Calculated properties

Crystal & Symmetry & Theory & B$_0$ [GPa] & experimental value \\
\hline
Ge2 Mo1 Zr2 & P4/mbm & r²SCAN & 162 & - \\
Co6 Li4 O22 Rb3 Tl1 W4 & P1 & r2SCAN+U & 44 & - \\
HfNb5C3N3 & P3m1 & GGA-PBEsol & 310 & - \\
La2NiGaSn5 & Amm2 & r²SCAN & 66 & - \\
Ga1 Ir1 Pd1 Sn1 Sr1 & P4/nmm & r²SCAN & 96 & - \\
Ni3 Sc1 Zr2 & P4/mmm & r²SCAN & 124 & - \\
Cd3 S1 Te2 & Fdd2 & r2SCAN+rVV10 & 48 & - \\
Ba3 Ge1 N1 & Pm$\bar{3}$m & vdW-DF2 & 32 & - \\
lithium uranate (Li$_2$UO$_4$) & Pnma & r²SCAN & 80 & - \\
Nb2Ta5 & R-3m & PET-OMat-S (machine-learned potential) & 181 & - \\
Mo1 Nb1 Pd1 Zr1 & F$\bar{4}$3m & MACE-MPA-0 (machine-learned potential) & 178 & - \\
Ba2 La1 S3 & P$\bar{3}$m1 & GGA-PBEsol & 59 & - \\
Ge6 Mo2 Si2 Ta1 W1 & Imm2 & MACE-MPA-0 (machine-learned potential) & 169 & - \\
Cu4 Gd1 Sc1 & Pnnm & SevenNet-l3i5 (machine-learned potential) & 89 & - \\
Hf4 N4 Zr1 & I4/m & r²SCAN & 238 & - \\
bunsenite (nickel oxide) & - & r2SCAN+U & 213 & bulk modulus 189 GPa \\
TaWGaB2 & Pmmn & r²SCAN & 265 & - \\
S1 Se1 Sn1 & Pmn2$_1$ & r2SCAN+rVV10 & 33 & - \\
Sr8Cu4(AsO4)7(CO3)F & Pm & r2SCAN+U & 63 & - \\
ZrMnGe & P-62m & GGA-PBEsol & 129 & - \\
Ta4AlC3 & P63/mmc & SCAN & 251 & bulk modulus 261 GPa (powder, anvil cell compression) \\
Bi1 Hf2 N1 & P6$_3$/mmc & HSE06 & 152 & - \\
In1 O6 Sc1 Te1 & P312 & r²SCAN & 165 & - \\
Cr1 Ga2 Ni9 & P4/mmm & r²SCAN & 203 & - \\